Task: estimate the DD-PBE0 result for Al₂HfF₈ (C2/m) (+2% biaxial strain parallel to (010)).
Answer: calculated bandgap 5.85 eV

Q: What does DFT-HSE06 give for BeC2 (P42/mnm)?
A: The calculated bandgap is 2.67 eV.

Q: What does DFT-PBEsol give for ordered Ti₀.₅Zr₁.₅Ga (Fmm2) (lattice fixed to that of HfZr₃Ga₂)?
A: The calculated bandgap is 0.00 eV.

Task: estimate the HISS result for the (110) surface of AlSc₅Mg₄ (P4/mmm) (5.0 Å thin film).
Answer: calculated bandgap 0.00 eV

Q: What does DFT-PBE give for antifluorite Na₂O?
A: The calculated bandgap is 1.89 eV.

Q: What does DFT-HSE06 give for PuMgSr₂O₆ (P2₁/c)?
A: The calculated bandgap is 3.84 eV.

Q: What does DFT-PBEsol give for Nb6AlGaC2 (Amm2) (+3% biaxial strain in the (010) plane)?
A: The calculated bandgap is 0.00 eV.

Q: What does GW (G0W0@HSE06) give for K₂RbBr₃ (P3̄m1) (lattice fixed to that of RbK₂I₃)?
A: The calculated bandgap is 7.08 eV.

Task: estimate the vdW-DF3-opt2 result for CsCu3S2 (P-3m1).
Answer: calculated bandgap 1.50 eV

As measured, ThB6 (Pm-3m) has a band gap of 0 eV (CaB6 type, a metal, no gap).
Task: estimate the DFT-r2SCAN result for ThB₆ (Pm3̄m).
Answer: calculated bandgap 0.00 eV

Q: What does DD-r2SCANH give for ZrPbO₃ (Amm2)?
A: The calculated bandgap is 4.27 eV.

Q: What does DFT-HSE06 give for Cr₂Mn₃Ca₂Ba₇O₂₀ (C2/m)?
A: The calculated bandgap is 2.23 eV.

Q: What does DD-RSH-CAM give for ZrSmO₂N (Pmn2₁) (remark: 4f levels left out)?
A: The calculated bandgap is 4.28 eV.

Task: estimate the DD-r2SCANH with spin-orbit coupling result for CdBe4Te5 (I-4).
Answer: calculated bandgap 2.88 eV

Q: What does DFT-r2SCAN give for Y8SnGe5 (I-4)?
A: The calculated bandgap is 0.00 eV.

Q: What does DFT-r2SCAN give for ordered Ga₀.₃₇₅Al₀.₆₂₅ (Cmmm)?
A: The calculated bandgap is 0.00 eV.

Q: What does DFT-HSE06 give for CsTbMgTe3 (Cmcm) (remark: 4f levels left out)?
A: The calculated bandgap is 2.34 eV.

Task: estimate the HISS result for MgNiCoMn (F4̄3m).
Answer: calculated bandgap 0.00 eV

Q: What does DFT-HSE06 give for Fe₂Fr₃Br₈ (Cm)?
A: The calculated bandgap is 0.98 eV.

Q: What does HISS give for AuPd₃Fe (Cmcm) (lattice fixed to that of FePd₃Cu) (remark: doubtful: it relaxed to a cell whose proportions differ from the given one's by over 8%)?
A: The calculated bandgap is 0.00 eV.

Experimentally, Ge(SeO3)2 (P21/c) has a band gap of 5.27 eV (powder, optical diffuse reflectance).
Task: estimate the DFT-HSE06 result for Ge(SeO3)2 (P21/c).
Answer: calculated bandgap 5.83 eV

Q: What does DFT-HSE06 give for Ni₂O₅S (I4₁/amd)?
A: The calculated bandgap is 4.14 eV.

When unstrained PtGe (B31, Pnma) is measured, the band gap is 0 eV (a metal, no gap).
Q: What does r2SCAN+D3(BJ)-ATM give for MnP-type PtGe (Pnma) (-3% biaxial strain parallel to (001))?
A: The calculated bandgap is 0.00 eV.

Q: What does DFT-HSE06 give for Yb₄As₂O (I4/mmm)?
A: The calculated bandgap is 0.41 eV.

Q: What does DFT-HSE06 give for LuSc₃B₄O₁₂ (P1̄)?
A: The calculated bandgap is 6.30 eV.

Task: estimate the PBEsol+U result for CuAgF₆ (R3̄) (+2.4% biaxial strain parallel to (112̄0)) (remark: doubtful: a missing or small moment may come from starting with too little spin, or none).
Answer: calculated bandgap 0.00 eV

Task: estimate the rSCAN result for InAlB₈P₆Sb₄ (Pm) (+2% [010] uniaxial strain).
Answer: calculated bandgap 0.38 eV

Task: estimate the DFT-HSE06 result for BiScBa₂O₆ (R3̄) (remark: doubtful).
Answer: calculated bandgap 3.66 eV

Q: What does r2SCAN+rVV10 give for NiN₂S₂ (C2/m)?
A: The calculated bandgap is 0.65 eV.

Q: What does DFT-r2SCAN give for IrNi₃Mg₂Si₄ (P4̄m2)?
A: The calculated bandgap is 0.00 eV.

Task: estimate the DFT-HSE06 result for SrPb2Br6·5H2O (C2/c).
Answer: calculated bandgap 4.51 eV

Task: estimate the HSEsol result for ordered Mg₀.₈Zn₀.₂Se (R3m).
Answer: calculated bandgap 2.95 eV